Calculations on Li4CdSi2Te3Se4 (space group C2, No. 5) with HSE yield a calculated minimum direct band gap of 3.04 eV and a calculated SOC-corrected band gap of 2.88 eV.

Calculations on Rb2NaCrO4 (space group P21) with HSE yield a calculated minimum direct band gap of 2.54 eV.

With HSE, we obtain for KSmGeSe4 (space group P21, No. 4) (remark: 4f levels left out) a calculated minimum direct band gap of 2.58 eV. In the lab, it shows a band gap of 2.2 eV.

Calculations on NaInSe2 (space group R-3m) with HSE yield a calculated minimum direct band gap of 2.12 eV.

With r2SCAN+rVV10, we obtain for La2SnO4 (space group P21/c, No. 14) a calculated minimum direct band gap of 1.77 eV.

With vdW-DF2, we obtain for lithium trihydrogen selenite (Li(H2SeO3)(HSeO3)) (space group Pc, No. 7) a calculated minimum direct band gap of 3.95 eV. As measured, it has an optical gap of 4.9 eV (single crystal, 298 K, approximate value, optical absorption edge).

With HSE, we obtain for HgCrSbCl6 (space group P312, No. 149) a calculated minimum direct band gap of 2.16 eV and a calculated SOC-corrected band gap of 2.08 eV.

Calculations on TlIn2WF8 (space group C2/m) with HSE yield a calculated minimum direct band gap of 1.01 eV.

With HSE, we obtain for DyErAg2O4 (space group P-3m1) (remark: 4f levels left out) a calculated minimum direct band gap of 4.23 eV.

With HSE, we obtain for C8H11NO3S2 (space group P-1, No. 2) a calculated minimum direct band gap of 3.65 eV and a calculated SOC-corrected band gap of 3.61 eV.

Calculations on Cs3KTl2Br6 (space group C2/m) with HSE yield a calculated minimum direct band gap of 4.42 eV, a calculated SOC-corrected band gap of 4.18 eV and a calculated smallest same-k valence-to-conduction gap with SOC of 4.20 eV.

Calculations on K5PtAuO2 (space group P4/mmm, No. 123) with r2SCAN+rVV10 yield a calculated minimum direct band gap of 0.13 eV and a calculated SOC-corrected band gap of 0.00 eV.